Computed values

compound & symmetry & case & theory & remark & result & experimental value \\
\hline
Au1 N1 Ti3 & Cmcm & substitutional carbon on the nitrogen site (C_N), 1 in 6 & r2SCAN meta-GGA & - & lattice constant a 3.090 angstrom; lattice constant b 10.96 angstrom; lattice parameter c 8.372 angstrom; ⟨d⟩ from the doped site to its 6 NNs 2.109 angstrom; ΔV/V (per-atom volumes) 0.483 % & - \\
MnCu4Al5 & P4/mmm & - & DFT (PBEsol) & - & lattice constant a 2.966 angstrom; lattice parameter c 14.48 angstrom; density 5.787 g/cm3; mean nearest-neighbour distance 2.529 angstrom; shortest Cu–neighbor distance in the first coordination shell 2.542 angstrom; first-shell Cu bond distance (max.) 2.966 angstrom & - \\
As1 Ga2 In4 P5 & P3m1 & +3% uniaxial strain along [1-100] & HSE06 hybrid DFT & - & lattice constant a 4.174 angstrom; lattice parameter c 20.00 angstrom; density 4.655 g/cm3; mean nearest-neighbour distance 2.482 angstrom; shortest Ga–neighbor distance in the first coordination shell 2.366 angstrom; first-shell Ga bond distance (max.) 2.520 angstrom & - \\
PbVO3Cl & Pnma & - & RPBE & it relaxed far from the starting structure & lattice constant a 12.217 angstrom; lattice constant b 5.360 angstrom; lattice parameter c 8.435 angstrom & a = 10.03, b = 5.273, c = 7.173 Å (295 K, powder X-ray diffraction, on the paper's own axes) \\
Pd3 Pt1 Si4 Sr2 & C222 & substitutional indium on the palladium site (In_Pd) (4-fold site), 1 in 9 & r2SCAN meta-GGA & - & lattice constant a 6.050 angstrom; lattice constant b 6.061 angstrom; lattice parameter c 10.23 angstrom; ⟨d⟩ from the doped site to its 4 NNs 2.646 angstrom; ΔV/V (per-atom volumes) 1.399 % & - \\
2H-ZnSe & - & +1% uniaxial strain along [11-20] & r2SCAN meta-GGA & - & lattice constant a 3.997 angstrom; lattice parameter c 6.560 angstrom; density 5.245 g/cm3; mean nearest-neighbour distance 2.453 angstrom; shortest Zn–neighbor distance in the first coordination shell 2.453 angstrom; first-shell Zn bond distance (max.) 2.459 angstrom & unstrained ZnSe (wurtzite, P63mc): a = 4.003, c = 6.54 Å, density 5.26 g/cm³ (300 K) \\
Cd1 Hg2 Mg1 Se4 & I-42m & +1% biaxial strain in the (110) plane & HSE06 hybrid DFT & - & lattice constant a 6.129 angstrom; lattice parameter c 12.30 angstrom; density 6.139 g/cm3; mean nearest-neighbour distance 2.622 angstrom; shortest Hg–neighbor distance in the first coordination shell 2.682 angstrom; first-shell Hg bond distance (max.) 2.686 angstrom & - \\
PbVO2(SeO3)F & Pbca & - & HSEsol & - & lattice constant a 8.098 angstrom; lattice constant b 12.865 angstrom; lattice parameter c 9.772 angstrom & a = 8.147, b = 13.026, c = 9.812 Å (293 K, diffraction, on the paper's own axes) \\
Cu2VS4 & P-42m & - & r2SCAN+D3(BJ) & - & lattice constant a 5.357 angstrom; lattice parameter c 4.937 angstrom; density 3.589 g/cm3; mean nearest-neighbour distance 2.194 angstrom; average layer-to-layer distance 4.937 angstrom & - \\
Cl6 Cs1 Nb1 & R-3 & at 4 GPa & HSE06 hybrid DFT & - & lattice constant a 9.073 angstrom; lattice parameter c 8.508 angstrom; density 3.601 g/cm3; mean nearest-neighbour distance 2.478 angstrom; shortest Nb–neighbor distance in the first coordination shell 2.337 angstrom; first-shell Nb bond distance (max.) 2.337 angstrom & - \\
pyrite-type MnTe2 & Pa-3 & - & B3LYP & - & lattice constant a 7.137 angstrom & a = 6.943 Å \\
Cd3 Mg1 Se5 Te1 Zn2 & Cm & - & HSE06 hybrid DFT & - & lattice constant a 14.16 angstrom; lattice constant b 4.269 angstrom; lattice parameter c 12.07 angstrom; density 5.106 g/cm3; mean nearest-neighbour distance 2.550 angstrom; ∠(a, c) of the conventional cell 115.3 deg & - \\
Co2 Fe1 Ni1 & P4/mmm & - & DFT (PBEsol) & - & lattice constant a 3.476 angstrom; lattice parameter c 3.501 angstrom; density 9.123 g/cm3; mean nearest-neighbour distance 2.458 angstrom & - \\
trirutile ZnTa2O6 & - & - & revPBE & - & lattice constant a 4.829 angstrom; lattice parameter c 9.284 angstrom & - \\
Mn2 S4 V1 & C2/m & - & DFT (PBEsol) & - & lattice constant a 11.98 angstrom; lattice constant b 3.210 angstrom; lattice parameter c 5.845 angstrom; density 4.813 g/cm3; mean nearest-neighbour distance 2.290 angstrom; ∠(a, c) of the conventional cell 117.4 deg & - \\
Bi1 In1 Ti6 & Pm-3 & - & r2SCAN meta-GGA & - & lattice constant a 5.263 angstrom & - \\
As3 Br1 Hg2 & C2/c & substitutional gallium on the mercury site (Ga_Hg), 1 in 12 & r2SCAN meta-GGA & - & lattice constant a 8.155 angstrom; lattice constant b 9.401 angstrom; lattice parameter c 8.268 angstrom; ⟨d⟩ from the doped site to its 2 NNs 2.526 angstrom; ΔV/V (per-atom volumes) -0.050 % & - \\
ordered Sn0.5Ge0.5 & P-1 & substitutional indium on the tin site (In_Sn) (site 2 of 3), 1 in 12 & r2SCAN meta-GGA & - & lattice constant a 4.329 angstrom; lattice constant b 7.524 angstrom; lattice parameter c 11.38 angstrom; ⟨d⟩ from the doped site to its 4 NNs 2.703 angstrom; ΔV/V (per-atom volumes) -0.087 % & - \\
MgMo2O4 & Fd-3m & - & r2SCAN meta-GGA & - & lattice constant a 8.523 angstrom; density 6.013 g/cm3; mean nearest-neighbour distance 1.942 angstrom & - \\
Al1 In5 N4 P2 & P3m1 & substitutional zinc on the indium site (Zn_In) (site 5 of 5), 5% Zn & r2SCAN meta-GGA & - & lattice constant a 3.624 angstrom; lattice parameter c 18.36 angstrom; ⟨d⟩ from the doped site to its 3 NNs 2.105 angstrom; ΔV/V (per-atom volumes) -1.456 % & - \\
Al1 Pd2 Pt1 & Fmmm & -1% uniaxial strain along [100] & r2SCAN meta-GGA & - & lattice constant a 7.488 angstrom; lattice constant b 7.759 angstrom; lattice parameter c 8.069 angstrom; density 12.32 g/cm3; mean nearest-neighbour distance 2.560 angstrom; shortest Pd–neighbor distance in the first coordination shell 2.513 angstrom & - \\
LaAlO3 & Imma & In substituting for Al, 1 in 12 & HSE06 hybrid DFT & - & lattice constant a 5.387 angstrom; lattice constant b 7.614 angstrom; lattice parameter c 5.418 angstrom; ⟨d⟩ from the doped site to its 6 NNs 2.073 angstrom; ΔV/V (per-atom volumes) 2.621 % & - \\
ordered Sn0.5Ge2.5Pb & Pmm2 & -0.75% uniaxial strain along [001] & r2SCAN meta-GGA & - & lattice constant a 4.273 angstrom; lattice constant b 8.694 angstrom; lattice parameter c 6.152 angstrom; density 6.512 g/cm3; mean nearest-neighbour distance 2.573 angstrom; shortest Pb–neighbor distance in the first coordination shell 2.703 angstrom & - \\
O3 Si1 Zn1 & R3m & - & HSE06 hybrid DFT & - & lattice constant a 3.130 angstrom; lattice parameter c 16.62 angstrom & - \\